Calculated properties

Compound; Space group; System; Method; Remark; Result; experimental value
KRbLaYTe3S; Pm; -; r²SCAN; -; "mh* (harmonic average over directions) 0.516 m0; maximum phonon frequency at Γ (simulation cell) 206.8 cm⁻¹; mixing energy relative to KRbLaYTe4 and KRbLaYS4 in the P2/m structure 13.50 meV/atom"; -
La2Pd3ZnGe4; P-4m2; -; r²SCAN; -; ρλ figure of merit along the worst transport axis 29.2 ×10⁻¹⁶ Ω m²; -
ML WSSe (Se side down)/Co(10-10) interface; -; -; r²SCAN+rVV10; -; "work of adhesion W_adh for rigid separation 0.928 J/m²; equilibrium interlayer distance deq 2.31 Å; WF of the contact 4.84 eV; change in vacuum level upon adsorption of the 2D material -0.00812 eV"; -
rhombohedral KErTe2(0001)/orthorhombic Sr3As4(010) junction; -; -; r²SCAN+rVV10; -; "work of separation per unit area 0.53 J/m²; shortest interatomic distance across the interface 3.15 Å; dipole potential step across the interface -1.99 eV"; -
pyrite-type RuS2; Pa-3; substitutional As impurity at the S site, at the allowed chemical potentials that minimize its formation energy; r²SCAN with HSE06 band edges; further charges may be stable; "ΔEf(q = 0) with the Fermi energy at the VBM 1.99 eV; ΔEf(q = -1) with the Fermi energy at the VBM 2.05 eV"; -
BaZnSn2S6; C2/c; -; r²SCAN+rVV10 shifted to the HSE06 gap; -; "static refractive index n(0) 2.44; high-frequency dielectric constant ε∞ 5.93; real part of the complex refractive index at 589 nm 2.63; optical anisotropy Δn in the long-wavelength limit 0.158; optical birefringence at 589 nm 0.205; absorption threshold for vertical transitions at α = 1 μm⁻¹ 2.54 eV"; -
Lu2ZrO5; Cmcm; -; DD-r²SCANH with spin-orbit coupling; -; calculated bandgap energy 6.92 eV; -
orthorhombic FeSe2(010)/hexagonal AcBr3(11-20) junction; -; -; r²SCAN+rVV10; -; "work of separation per unit area 0.39 J/m²; shortest interatomic distance across the interface 2.48 Å; dipole potential step across the interface 1.00 eV"; -
Nb2Fe3Sn; P63/mmc; -; r²SCAN; -; "maximum spin moment within an atomic sphere 2.63 μB; total energy of the lowest non-AM ordering minus that of the lowest AM ordering -249 meV per magnetic atom"; -
MgBeGe2As4; I-42m; -; HSE; -; formation energy -0.24 eV atom⁻¹; -
TiTe5; P2/m; -; r²SCAN+rVV10; -; "barrier height for layer gliding 2.30 meV/Å²; interlayer slip barrier (harder-to-shear interface if there are two) 2.30 meV/Å²"; -
Li2Ga2GeS6; Fdd2; -; r²SCAN; -; "refractive index na (E ∥ a) 2.175; index of refraction for b-polarized light 2.182; index of refraction for c-polarized light 2.110"; -
CaZr5C3; P2/c; -; r²SCAN; the magnetic order is undecided; "largest atomic magnetic moment 0.06 μB; saturation magnetic polarisation Js 0.01 T; magnitude of the spin polarization at the Fermi level 4 %; FM stabilisation energy against the most favourable competing order 4 meV per magnetic atom"; -
ilmenite-type NaNbO3; -; -; r²SCAN+D3(BJ); -; volume 12.6 Å³ per atom; volume 12.83 Å³/atom (diffraction)
MgCN2; R-3m; +2% biaxial strain in the (0001) plane; WC; -; volume 11.2 Å³ per atom; -
La2YInC; P4/mmm; -; r²SCAN; -; "unscreened Drude plasma energy 1.46 eV; energy of the lowest-lying plasmon 12.08 eV; solar absorptivity of the opaque material 51 %; visible transmittance T_vis at a film thickness of 10 nm 27 %; width of the hyperbolic region 0.00 eV; mean imaginary part of the interband dielectric function from 800 to 2500 nm 23"; -